{"formula": "Mg8Cu5AuGe2", "sg": "C2/m, #12", "case": "under an applied pressure of 8 GPa", "xc": "BEEF-vdW", "mean atomic volume [Å³/atom]": 15}
{"formula": "In3Sb2As", "sg": "I4/mmm, #139", "xc": "AM05", "mean atomic volume [Å³/atom]": 26}
{"formula": "C5H3NI2", "sg": "Fmm2, #42", "lab value": "volume = 16.30 Å³/atom (148 K, diffraction)", "xc": "r2SCAN+rVV10", "mean atomic volume [Å³/atom]": 16}
{"formula": "BiScTe3", "sg": "C2/m, #12", "xc": "r2SCAN+rVV10", "mean atomic volume [Å³/atom]": 33}
{"formula": "UPd2Ge2", "sg": "I4/mmm", "xc": "DFT-PBEsol", "mean atomic volume [Å³/atom]": 17}
{"formula": "V2MoNi", "sg": "P4/mmm, #123", "case": "under an applied pressure of 6 GPa", "xc": "DFT-PBEsol", "mean atomic volume [Å³/atom]": 13}
{"formula": "TiCrGaC", "sg": "P-6m2, #187", "xc": "DFT-r2SCAN", "mean atomic volume [Å³/atom]": 13}
{"formula": "La4Y4SnGe3S2", "sg": "Amm2, #38", "xc": "DFT-r2SCAN", "mean atomic volume [Å³/atom]": 29}